{"formula": "C4H8S2", "sg": "P-1, triclinic", "xc": "r2SCAN+rVV10", "energy of formation [eV per atom]": -0.11}
{"formula": "CuEuSn", "sg": "P6_3/mmc, hexagonal", "xc": "r2SCAN+rVV10", "bulk modulus [GPa]": 50}
{"formula": "KO2Sc", "sg": "R-3m, rhombohedral", "xc": "DFT (LDA)", "shear modulus (Hill average) [GPa]": 74.60, "Young's modulus (Hill average) [GPa]": 185.3, "elastic constant C11 [GPa]": 251.8, "elastic constant C12 [GPa]": 70.09, "elastic constant C13 [GPa]": 52.00}
{"formula": "CuF4Mn", "sg": "P2/c, monoclinic", "xc": "r2SCAN+U", "magnetisation [T]": 0.65}
{"formula": "tetragonal spinel manganomanganic oxide", "case": "u: 4.6, double counting: following, kelvin: 600", "xc": "PBEsol+DMFT at 600 K with U = 4.6 eV", "magnetic ions' share of the states at the poorer edge of the gap by DMFT, taken as 0 if there is no gap or a wide band sets it [%]": 60}
{"formula": "Rb2FeTe2", "sg": "Ibam", "case": "double counting: following, kelvin: 600", "xc": "PBEsol+DMFT at 600 K", "magnetic ions' share of the states at the poorer edge of the gap by DMFT, taken as 0 if there is no gap or a wide band sets it [%]": 61}
{"formula": "RuIr3B", "sg": "P3m1", "xc": "DFT (r2SCAN)", "calculated band gap [eV]": 0.00}
{"formula": "CdTaS2", "sg": "P63/mmc", "xc": "DFT (r2SCAN)", "energy of formation [eV per atom]": -0.93}
{"formula": "F6MoRb2", "sg": "P-3m1, trigonal", "xc": "r2SCAN+U", "energy of formation [eV per atom]": -3.00}
{"formula": "TeO3", "sg": "R-3c", "xc": "DFT-PBEsol", "calculated band gap [eV]": 1.31, "experiment": "band gap 3.25 eV (VF3-type rhombohedral (phase I, beta-TeO3), powder)"}
{"formula": "α-stannous selenide", "xc": "PW91", "calculated smallest direct gap [eV]": 0.718, "experiment": "smallest direct gap 1.07 eV (orthorhombic (GeS-type, Pnma), single crystal, 20 K, photoreflectance)"}
{"formula": "coloradoite (mercury(II) telluride)", "case": "under 6 GPa", "xc": "PET-OMAD-S+D3(BJ) (machine-learned potential)", "volume [Å³ per atom]": 30.2, "experiment": "HgTe (F-43m) at ambient pressure: volume 33.50 Å³/atom (diffraction)"}
{"formula": "Tl2HgBr4", "sg": "P4/mmm", "xc": "r2SCAN+rVV10", "remark": "without LO-TO splitting", "top optical phonon [cm⁻¹]": 200}
{"formula": "HgO6Se2Tl2", "sg": "R-3m, rhombohedral", "xc": "hybrid DFT (HSE06)", "calculated band gap [eV]": 3.30}
{"formula": "AgCl6Rb2Sc", "sg": "P4/mmm, tetragonal", "xc": "PET-OMat-S (machine-learned potential)", "lowest optical phonon at the zone centre (negative if imaginary) [cm⁻¹]": -35.62}
{"formula": "zinc telluride", "sg": "F-43m, cubic", "case": "-1.2% (001) biaxial strain", "xc": "DFT-PBEsol", "mean electron mass [electron masses]": 0.09, "experiment": "unstrained ZnTe (cubic, F-43m): electron mass 0.122 m_e"}
{"formula": "CdCl2", "sg": "Pnnm", "case": "temperature: 800", "xc": "PET-MAD", "mean linear thermal expansion from 300 K to 800 K in dynamics under a universal potential [10⁻⁶/K]": 38.4}
{"formula": "InNb6Sn", "sg": "Pm-3, cubic", "xc": "DFT-PBEsol", "volume [Å³ per atom]": 18.2}
{"formula": "AlF5Mn", "sg": "Cmcm, orthorhombic", "xc": "DFT (r2SCAN)", "calculated least direct gap [eV]": 3.97}
{"formula": "CCr3Zn2", "sg": "P4_132, cubic", "case": "nonmagnetic calculation", "xc": "DFT (r2SCAN)", "energy of formation [eV per atom]": 0.14}
{"formula": "diboron trioxide", "sg": "Fdd2, orthorhombic", "xc": "hybrid DFT (HSE06)", "calculated band gap [eV]": 7.51, "experiment": "B2O3 (amorphous): optical gap 7.2 eV (UV absorption edge)"}
{"formula": "Ag3O", "sg": "P-31m, trigonal", "xc": "DFT-PBE", "net moment [μB per atom]": 0.00}
{"formula": "MgO", "sg": "Fm-3m", "case": "at 6 GPa", "xc": "HSE06@PBE", "calculated smallest direct gap [eV]": 6.851, "experiment": "MgO (Fm-3m) at ambient pressure: band gap 7.8 eV (direct)"}
{"formula": "F6Na2U", "sg": "P2_1/c, monoclinic", "xc": "r2SCAN+U", "density [g/cm³]": 4.64, "experiment": "F6Na2U (α, cubic fluorite, Fm-3m): density 5.08 g/cm³ (X-ray diffraction)"}
{"formula": "AgAlCu3Ni2Sn", "sg": "Pmm2, orthorhombic", "case": "superlattice with 1/1 periodicity", "xc": "DFT-PBEsol", "density of states within about 0.4 eV of the Fermi level [states/eV per atom]": 0.468}
{"formula": "Lu2OsPt", "sg": "Fm-3m", "xc": "DFT (r2SCAN)", "net moment [μB per atom]": 0.00}
{"formula": "ordered LiBa0.5Ca0.5H3", "sg": "Fm-3m, cubic", "xc": "DFT (LDA)", "static permittivity": 58.7}
{"formula": "rubidium auride", "sg": "Pm-3m, cubic", "xc": "r2SCAN+rVV10", "net moment [μB per atom]": 0.00}
{"formula": "O6Si2Ti", "sg": "C222, orthorhombic", "case": "substitutional N on the O site (NO) (next to 2 Si), 4.17% N doping", "xc": "DFT-PBE", "net spin moment of the cell [μB]": 1, "largest spin moment on one atom [μB]": 0.903}
{"formula": "B2GaN2P", "sg": "I-4m2, tetragonal", "case": "+2.4% (001) biaxial strain", "xc": "DFT-PBEsol", "elastic constant C13 [GPa]": 121.9, "elastic constant C33 [GPa]": 363.6, "elastic constant C44 [GPa]": 174.6, "energy relative to the unstrained cell [meV/atom]": 12.87, "mean in-plane stress, positive in tension [GPa]": 8.787, "Poisson's ratio (Hill average)": 0.183}
{"formula": "CGe2Si", "sg": "P-4m2, tetragonal", "case": "[001] axis strained uniaxially by -1%", "xc": "DFT (r2SCAN)", "lattice constant a [Å]": 3.579, "lattice constant c [Å]": 5.095, "density [g/cm³]": 4.715, "mean distance to the nearest neighbour [Å]": 2.146, "shortest distance from Si to its first shell of neighbours [Å]": 2.315, "longest distance from Si to its first shell of neighbours [Å]": 2.315}
{"formula": "C54 niobium disilicide", "xc": "DFT-PBEsol", "net moment [μB per atom]": 0.00}